{"formula": "NbCsO₃", "sg": "Amm2", "xc": "HSE06", "calculated band-gap energy [eV]": 5.08}
{"formula": "GeHf3O8", "sg": "P-4m2", "case": "neutral Hf vacancy (site 1 of 2), 24-atom cell, from the pure elements", "xc": "PBEsol", "remark": "doubtful", "energy of formation [eV]": 19.00}
{"formula": "SrKPS₄", "sg": "Pnma", "xc": "r2SCAN+rVV10", "calculated minimum vertical gap between the valence and conduction bands [eV]": 3.01, "measured": "band gap 3.92 eV (orthorhombic, TlEuPS4 type, powder, 300 K, UV-vis diffuse reflectance)"}
{"formula": "Sn₂Pd₉SrP₃", "sg": "P6₃/mmc", "xc": "r2SCAN", "heat of formation [eV atom⁻¹]": -0.63}
{"formula": "ZnGaInO₄", "sg": "R3m", "case": "+2.25% shear strain between [0001] and [1-100]", "xc": "PET-OMat-S (machine-learned potential)", "strain energy per atom [meV per atom]": 1.162, "shear stress component [GPa]": 1.348}
{"formula": "zinc-blende CdTe", "sg": "F-43m", "xc": "LDA", "mean atomic volume [Å³/atom]": 32.6, "measured": "volume 34.01 Å³/atom (diffraction)"}
{"formula": "Pb₂K₂Si₂O₇", "sg": "P3̄m1", "xc": "r2SCAN", "calculated band-gap energy [eV]": 3.64}
{"formula": "HfO2: the (−111) surface of monoclinic HfO2 with 2 F and 1 H added, structure a11802", "xc": "r2SCAN", "E − E_start [eV]": -0.50}
{"formula": "Ni₂BaRaO₆", "sg": "P6₃/mmc", "xc": "r2SCAN+U", "heat of formation [eV atom⁻¹]": -1.68}
{"formula": "SnHf₂C MAX phase", "sg": "P6₃/mmc", "xc": "r2SCAN", "net spin moment [Bohr magnetons per atom]": 0.00}
{"formula": "MoAgF₈", "sg": "I4̄m2", "xc": "r2SCAN+U", "calculated minimum vertical gap between the valence and conduction bands [eV]": 1.16}
{"formula": "Ru₂AgTi", "sg": "I4̄m2", "xc": "PET-OMat-S (machine-learned potential)", "min. optical phonon freq. at Γ (imag. as negative) [cm-1]": 69.43}
{"formula": "ordered CsRb₀.₅K₁.₅Sb", "sg": "P4̄m2", "xc": "r2SCAN", "density ρ [g/cm^3]": 3.58, "formation energy with respect to competing phases [meV per atom]": 1, "E_coh per atom [eV atom⁻¹]": 1.78}
{"formula": "HfTaC2", "sg": "P4/nmm", "xc": "PBEsol", "remark": "without LO-TO splitting", "highest-frequency Γ mode without LO–TO splitting [cm-1]": 627}
{"formula": "TlTh₃N", "sg": "Pm3̄m", "xc": "r2SCAN", "mean atomic volume [Å³/atom]": 25.1}
{"formula": "Nb₃LaO₆", "sg": "R32", "xc": "r2SCAN", "calculated minimum vertical gap between the valence and conduction bands [eV]": 1.69}
{"formula": "NaCl-type SrO", "case": "+1.5% biaxial strain in the (001) plane", "xc": "PBEsol", "mean atomic volume [Å³/atom]": 17.2, "measured": "unstrained SrO (Fm-3m): volume 17.18 Å³/atom (diffraction)"}
{"formula": "PbTiO3", "sg": "P4mm", "case": "+1% biaxial strain in the (001) plane", "xc": "PBEsol", "remark": "without LO-TO splitting", "highest-frequency Γ mode without LO–TO splitting [cm-1]": 619, "measured": "unstrained PbTiO3 (tetragonal perovskite, P4mm): highest zone-centre phonon 626.8 cm⁻¹ (ceramic, 300 K, unpolarised Raman)"}
{"formula": "L12 PtPd₃", "sg": "Pm3̄m", "xc": "PBE", "mean atomic volume [Å³/atom]": 15.3}
{"formula": "TiCCl4F4", "sg": "P-1", "xc": "r2SCAN+D4", "heat of formation [eV atom⁻¹]": -1.92}
{"formula": "Sr–O in 400 nm of Ga20In16N36, doped to 3e16 cm⁻³", "xc": "VASP (PBE+U)", "trap energy measured from the top of the valence band [eV]": 0.3140, "Voc [V]": 1.43, "log10 dark current [A/cm²]": -26.8}
{"formula": "Ti₂Ge₂SbTe", "sg": "P4mm", "xc": "r2SCAN", "mean atomic volume [Å³/atom]": 19.1}
{"formula": "antifluorite Rb₂Se", "case": "-0.75% biaxial strain in the (001) plane", "xc": "HSE06@PBE", "calculated smallest valence-to-conduction band gap at the same k-point [eV]": 2.981}
{"formula": "Al₇Ni₃Yb₆O₂₄", "sg": "I4₁/a", "xc": "r2SCAN+U", "remark": "the magnetic order is undecided", "maximum local magnetic moment [μ_B]": 1.83, "μ_0M_s [T]": 0.08, "FM stabilisation energy against the most favourable competing order [meV per magnetic atom]": -4}